## InTi₂ (I4/mmm, #139)
HISS results
atomic volume: 18 A^3/atom

## AuAg₂Pd₃O₆ (P2/m, #10)
HISS results
atomic volume: 14 A^3/atom

## Ir3Zn2Ga2 (R-3m)
r2SCAN meta-GGA results
atomic volume: 15 A^3/atom

## Zn₃HfMg₂ (P4/mmm, #123)
r²SCAN+SOC results
atomic volume: 17 A^3/atom

## SnAg₁₇Pt₉ (R3m, #160)
r2SCAN meta-GGA results
atomic volume: 17 A^3/atom

## fct iron platinum
OFR2 results
atomic volume: 14 A^3/atom
experimental value: volume 13.70 Å³/atom (diffraction)

## Sc3Ni3Zn (Cmcm)
r2SCAN meta-GGA results
atomic volume: 16 A^3/atom

## tetragonal strontium hafnate, [110] axis strained uniaxially by -0.75%
r2SCAN meta-GGA results
atomic volume: 14 A^3/atom

## rutile tin dioxide (P4₂/mnm, #136), spin-restricted
r2SCAN meta-GGA results
atomic volume: 12 A^3/atom
experimental value: SnO2 (P42/mnm): volume 11.91 Å³/atom (diffraction)

## Np3CmO8 (P-1)
r²SCAN+U results
atomic volume: 13 A^3/atom

## CrMn₂Mo₆W₃ (Imm2, #44)
r2SCAN meta-GGA results
atomic volume: 15 A^3/atom

## NbTi₂C₃ (Pnma, #62)
r2SCAN meta-GGA results
atomic volume: 11 A^3/atom

## ZnMg₅ (Amm2, #38)
HSE06 hybrid DFT results
atomic volume: 21 A^3/atom

## C₄Cl₄S₃ (P-1, #2)
r²SCAN+D3(BJ) results
atomic volume: 21 A^3/atom
experimental value: volume 21.18 Å³/atom (180 K, diffraction)

## Zr₄CO₃ (Pm-3m, #221)
HSE06 hybrid DFT results
atomic volume: 12 A^3/atom

## Al₃Pd₂U (P6/mmm, #191)
r2SCAN meta-GGA results
atomic volume: 18 A^3/atom